Simulation summary

Crystal & Symmetry & Case & Method & Calculated bandgap [eV] & experiment \\
\hline
CdSiN2 & Pna21 & - & evGW0 & 3.2 & - \\
Y4SiBi3 & I4/mmm & - & r2SCAN & 0.0 & - \\
Sb2S3 (diantimony trisulfide) & R-3m & - & HSE06 & 0.8 & Sb2S3 (Pnma): band gap = 1.62 eV \\
TaAl2 & Fmmm & lattice fixed to that of TaW2 & PBEsol & 0.0 & - \\
TiO2 (titanium(IV) oxide) & P42/nmc & - & revPBE & 2.6 & TiO2 (anatase, I41/amd): band gap = 3.3 eV \\
Li2SrO2 & P-3m1 & - & HSE06 & 5.8 & - \\
CuCoS2 & R-3m & - & LDA & 0.0 & - \\
PtGa2Cl6 & Fm-3m & - & HSE06 & 2.5 & - \\
KLi5Se3 & Imm2 & - & HSE06 & 3.0 & - \\
Y2Tc3NiB4 & P-4m2 & spin-paired calculation & r²SCAN+rVV10 & 0.0 & - \\
half-Heusler yttrium palladium bismuthide & - & - & r²SCAN+rVV10 & 0.2 & band gap = 0.1 eV (4.6 K, scanning tunnelling spectroscopy) \\
Ca4IrN3 & P21/m & - & r2SCAN & 0.0 & - \\